First-principles data

Calculations on an Al-on-Cu antisite in chalcopyrite copper aluminum telluride (in the growth regime where the defect forms most readily) with r²SCAN+rVV10 with HSE06 band edges (remark: further charges may be stable) yield a formation energy with Fermi level at valence band top (charge -4) of 11.04 eV.
Calculations on Pm-3m NbRh3(110) on C2/m Al2O3(100) with r²SCAN+rVV10 (remark: this method failed a lab check: work of separation) yield a work of separation of 1.28 J/m².
Calculations on Rh3 Zr5 (space group P63/mcm) with r2SCAN meta-GGA yield a formation energy of -0.6 eV/atom.
Calculations on the (001) Ge1 O5 Sn3 surface (space group P21) (top layer a half layer of Sn, then Sn) with r2SCAN meta-GGA yield a surface energy of 0.4 J/m2.
Calculations on a two-layer GeP slab with r²SCAN+rVV10 yield a work of separation of 0.284 J/m², a shear stiffness of 32.5 GPa/nm and a gap between the layers' outermost nuclei of 1.83 Å.
Calculations on Ga8 S3 Se5 (space group P3m1) (under biaxial strain of -1% in the (0001) plane) with r²SCAN+D3(BJ) (remark: doubtful) yield a lattice constant c of 31.84 Å and a strain normal to the (0001) plane of 0.394 %.
Calculations on Co1 Ru1 Sc1 Si2 (space group I-4m2) with r2SCAN meta-GGA yield an electrons per atom (filled shells, Si 3p) of 2.9 and a band centre from the Fermi level (filled shells, Si 3p) of -3.81 eV.
Calculations on aluminium niobate (AlNbO4) (space group I-4m2) (under biaxial strain of -1% in the (001) plane) with GGA-PBEsol (remark: without LO-TO splitting) yield a highest zone-center phonon frequency of 727 cm-1.
With AM05+SOC, we obtain for Pd9Ni2Au (space group P4/mmm) a net magnetic moment of 0.3 μB/atom.
With r2SCAN meta-GGA, we obtain for Ag2 S2 Sr1 (space group I41/amd) an elastic constant (C11) of 67.3 GPa, an elastic constant (C12) of 15.8 GPa, an elastic constant (C13) of 32.3 GPa, an elastic constant (C33) of 120 GPa, an elastic constant (C44) of 13.1 GPa and an elastic constant (C66) of 11.6 GPa.
With r2SCAN meta-GGA, we obtain for Co1 Ni2 (space group P21/m) a states at the Fermi level of 1.07 per eV per atom.
With r2SCAN meta-GGA, we obtain for molybdic oxide (MoO3) (space group R3) a volume of 14 Å³/atom. When MoO3 (Pnma) is measured, the volume is 12.68 Å³/atom (293 K, diffraction).
Calculations on F6 Fe1 Mg1 (space group R-3) (under biaxial strain of +0.8% in the (0001) plane) with OFR2 yield a net magnetic moment of 0.5 μB/atom.
With GGA-PBEsol, we obtain for Ag3 As1 S2 Te2 (space group C2) (lattice parameters set to Ag3SbS2Te2 values) a lowest optical phonon at the zone centre (negative if imaginary) of 28.66 cm⁻¹.
Calculations on In2 Se1 Te1 (space group P3m1) with BEEF-vdW (remark: without LO-TO splitting) yield a highest zone-center phonon frequency of 196 cm-1.
With r²SCAN+rVV10, we obtain for Ca1 Se2 Te2 Y2 (space group P2/m) (at 300 kelvin) a cubic forces at classical thermal displacements percent of harmonic of 19, a four phonon percent of heat carrying phonons scattering of 7 and a tunnelling percent of conductivity of 3.